DFT results

Task: estimate the PET-OMAD-S (machine-learned potential) result for VNb$_{2}$Mo$_{5}$ in #139.
Answer: lowest ω$_{opt}$(Γ) (< 0 if imaginary) 157.7 cm⁻¹

Q: What does DFT (r2SCAN) give for Ca on Si's site in amorphous SiO2 (mean over sites) (remark: the same calculation in HSE06 failed its lab check; a learned potential made the glass)?
A: The acceptor ionization energy (0/1-) is 2.14 eV, the transition level ε(1-/2-) measured from the VBM is 2.89 eV and the transition level ε(0/2-) measured from the VBM is 2.51 eV.

Task: estimate the HSE06 (on a learned potential's structures, which DFT didn't relax again where its forces were small, with any size correction from that potential's own relaxations, and in HSE06's lattice) result for rutile (titanium dioxide).
Answer: HSE06 migration energy for three-dimensional vacancy-mediated O diffusion 1.12 eV

Task: estimate the DFT (r2SCAN) result for Sm9Ga4 in I4/m.
Answer: real dielectric function ε$_{1}$(633 nm) -0.74 and imaginary relative permittivity (2nk) at 633 nm 22

Q: What does r²SCAN + spin-orbit coupling give for lithium niobite (LiNbO$_{2}$) in #194?
A: The undoped conductivity σ divided by scattering time τ at 900 K is 0.00015 ×10¹⁸ per Ω m s.

Q: What does DFT (r2SCAN) give for La$_{2}$NiIr in #38?
A: The ε″ (interband, 3 eV) is 16 and the ε″ (interband, 5 eV) is 7.6.

Task: estimate the r²SCAN+rVV10 result for SrSnN$_{2}$ in #166.
Answer: net spin moment 0.00 μ_B/atom

Task: estimate the DFT (r2SCAN) result for V$_{5}$Mo$_{4}$Ru in #123.
Answer: G 80.5 GPa, elastic modulus (E) 218 GPa, Poisson's coefficient ν 0.35, density 8.71 g/cm3, bulk modulus 246 GPa and universal elastic anisotropy (A$_{U}$) 1.1

Q: What does hybrid DFT (HSE06) give for KSbO3-type La$_{3}$Ir$_{3}$O$_{11}$?
A: The calculated band-gap energy is 0.00 eV.
Measurements on it find a band gap of 0.06 eV (onset of infrared optical conductivity below about 50 K).

Q: What does DFT (r2SCAN) give for Np2Se5 in P42/nmc?
A: The mean onsite force constant of the neptunium atoms is 94 N/m and the mean onsite force constant of the selenium atoms is 83 N/m.

Q: What does r²SCAN+rVV10 give for the (11-1) surface of patronite VS4 in C2/c?
A: The surface energy γ is 0.16 J/m2.

Q: What does hybrid DFT (HSE06) give for Cu$_{2}$FeGaS$_{4}$ in #17?
A: The calculated band-gap energy is 1.64 eV.

Q: What does hybrid DFT (HSE06) give for barium actinium plutonium nitride (Ba3Ac2PuN6) in C2/m, No. 12?
A: The calculated min. direct gap is 1.00 eV.

Task: estimate the DFT (r2SCAN) result for SrEuCd$_{2}$Sn$_{2}$ in #156.
Answer: volume per atom 28.5 Å³/atom

Q: What does rev-vdW-DF2 give for hafnium ditelluride (HfTe$_{2}$) in #186?
A: The average DOS within approximately ±0.2 eV of the Fermi level is 0.301 states/eV per atom.

Q: What does hybrid DFT (HSE06) give for carbon incorporated on the oxygen site (CO) in melt-quenched amorphous O$_{66.67}$Te$_{33.33}$ (remark: this method missed its lab check; a learned potential made the glass; only 2 of 6 sites gave a value)?
A: The trap level σ over sites (vertical transition 0 → +1, energies from E$_{v}$) is 0.17 eV.

Q: What does DFT (r2SCAN) give for lautite (CuAsS)?
A: The wavelength at the reflectance minimum is 720 nm and the reflectance at the dip is 34 %.

Q: What does DFT (r2SCAN) give for YPt5Ge2 in Immm?
A: The average Y Bader charge is 1.89 e, the average Pt Bader charge is -0.60 e and the average Ge Bader charge is 0.56 e.

Q: What does r²SCAN+rVV10 give for Tl$_{2}$Sr$_{3}$I$_{8}$ in #12?
A: The E(VB) − E(VB−1) is 0.04 eV.

Q: What does hybrid DFT (HSE06) give for bismuth incorporated on the arsenic sublattice (BiAs) (9-fold site) in SrRh$_{6}$As$_{4}$ in #187 (1 in 12)?
A: The substitution energy is 1.88 eV.

Task: estimate the DFT (r2SCAN) result for RbHB$_{2}$P$_{2}$O$_{9}$ in #14.
Answer: m$_{e}$* 0.56 m0

Task: estimate the r²SCAN+rVV10 result for orthorhombic ZnSiN$_{2}$(010) on top of orthorhombic Ca$_{2}$Ge(001).
Answer: W$_{sep}$ 1.65 J/m2, shortest interatomic distance across the interface 1.94 Å and interface dipole barrier 1.74 eV

Q: What does r²SCAN+rVV10 give for K3WS4 in Pnma?
A: The ΔH$_{f}$ is -1.16 eV per atom.

Task: estimate the DFT (r2SCAN) result for La$_{3}$RhCu$_{2}$In$_{3}$ in #189.
Answer: unscreened Drude plasma energy 3.35 eV, minimum unscreened plasma energy over polarizations 3.27 eV, lowest plasmon energy 12.19 eV, solar absorptance at zero transmittance 43 %, daylight transmittance of a 10 nm film 24 % and hyperbolic window width 0.00 eV